Computed values

When NbNi in R-3m, No. 166 is calculated with r²SCAN, the avg. Bader vol. (Nb) is 15.1 Å^3 and the avg. Bader vol. (Ni) is 13.0 Å^3.
We ran HSE on Ca2AlGaO5 in Cm, No. 8 and found that its volume is 11.8 Å^3/atom.
When ordered CdSe0.25Te0.75 in Pm, No. 6 is calculated with bond-order (force field) (remark: without LO-TO splitting), the highest phonon wavenumber at q = 0 (without LO–TO splitting) is 208 cm-1.
When C36 Laves phase HfFe2 is calculated with r²SCAN, the enthalpy of formation is -0.25 eV per atom.
We ran r²SCAN on cesium hexafluorosilicate in Fm-3m, No. 225 and found that its EFG tensor eigenvalue Vzz for Cs is 0.00 ×10²¹ V/m², its EFG tensor eigenvalue Vzz for Si is 0.00 ×10²¹ V/m², its EFG tensor eigenvalue Vzz for F is 11.1 ×10²¹ V/m² and its η of the EFG at F is 0.00.
When the (110) facet of Cu2MgSiS4 in Pmn2_1, No. 31 (MgS termination above CuS, from the bulk band edges) is calculated with r²SCAN, the surface electron affinity (EA) is 2.83 eV.
When RbEuO2 in R-3m is calculated with r²SCAN, the average net Bader charge per Rb atom is 0.81 e, the average net Bader charge per Eu atom is 1.98 e and the average net Bader charge per O atom is -1.39 e.
We ran PET-MAD-S 1.6 (machine-learned potential) on FrKNaAs in P-3m1, No. 164 (remark: doubtful: it relaxed to a cell whose proportions differ from the given one's by over 8%) and found that its volume is 45.2 Å^3/atom.
We ran r²SCAN+rVV10 on amorphous Si0.93O0.07 (2.376 g/cm3) (remark: a learned potential made the glass) and found that its scalar pressure P is 1.6 GPa.
When NbW2Al in P4/mmm, No. 123 (ordered P4/mmm structure with 67% unlike-atom pairs) is calculated with HSE12s, the density of states within about 0.4 eV of the Fermi energy is 0.552 states/eV per atom.
When InNiF6 in R-3, No. 148 (collinear AFM, moments changing sign from one (10-10) plane to the next) is calculated with GGA-PBEsol, the largest atomic spin magnetic moment is 0.789 Bohr magnetons and the energy with respect to the ferromagnetically initialized state is 9.10 meV per Ni atom.
We ran r²SCAN0 on Zn6SeTe5 in Pmm2, No. 25 and found that its calculated lowest direct bandgap is 2.921 eV.
Experiment gives NbSi2 (P6222) a volume of 14.60 Å³/atom (diffraction). When C40 NbSi2 in P6222 is calculated with r²SCANh, the volume is 14.4 Å^3/atom.
When RhAu5Zn6 in Immm, No. 71 is calculated with r²SCAN, the resistivity–mean free path product along the worst axis is 12.3 ×10⁻¹⁶ Ω m².
We ran r²SCAN on yttrium chromite in Pnma, No. 62 (uniaxial strain ∥ [100]: -0.8%) (remark: not the ground state) and found that its volume is 11.0 Å^3/atom.
When Sr2Pt2Sb in Immm, No. 71 is calculated with r²SCAN+rVV10, the L* is 76, the CIELAB a* is -1, the color parameter b* is 8 and the metric chroma C*ab is 8.
We ran HSE06 + spin-orbit coupling on a GaAsSb (Sb fraction 0.6875)/indium arsenide heterostructure, pseudomorphic on GaAs0.3125Sb0.6875(001) and found that its conduction band offset (second layer relative to the first layer) is -0.675 eV, its valence band offset (first layer relative to the second layer) is 0.386 eV, its calculated Eg(first layer) is 0.605 eV and its calculated Eg(second layer) is 0.317 eV.
When sulfur replacing fluorine (S(F)) in ordered Ga0.5Al0.5F3 in R-3, No. 148 is calculated with r²SCAN with HSE06 band edges (remark: further charges may be stable), the (+3/+1) defect level above the top of the valence band is 2.80 eV, the (+3/+1) defect level below the bottom of the conduction band is 6.12 eV, the (+1/0) defect level above the top of the valence band is 3.74 eV, the (+1/0) defect level below the bottom of the conduction band is 5.18 eV, the (0/-1) defect level above the top of the valence band is 6.04 eV and the (0/-1) defect level below the bottom of the conduction band is 2.88 eV.
When Cu3Ta14S24 in P1 is calculated with r²SCAN, the DOS(EF) is 0.24 per eV per atom.
When the (0001) facet of Nb2V4O9 in P3c1, No. 158 is calculated with r²SCAN (remark: may be polar), the surface energy γ is 1.44 J m⁻².
When La2MgSn in Fm-3m, No. 225 is calculated with r²SCAN, the reflection dip wavelength λ_dip is 720 nm and the reflectance R(λ_dip) is 50 %.
When Ti3Ir2Ga in P4/mmm, No. 123 is calculated with r²SCAN, the C11 is 334 GPa, the C12 is 74.3 GPa, the C13 is 116 GPa, the C33 is 253 GPa, the C44 is 88.3 GPa and the C66 is 63.4 GPa.
When Fe4Pt4Ni in I4/mmm, No. 139 (under 16 GPa pressure) is calculated with GGA-PBEsol, the volume is 12.4 Å^3/atom.
When Al3AsSb2 in Imm2, No. 44 (under 4.5 GPa pressure) is calculated with PBE0, the calculated band gap is 2.26 eV.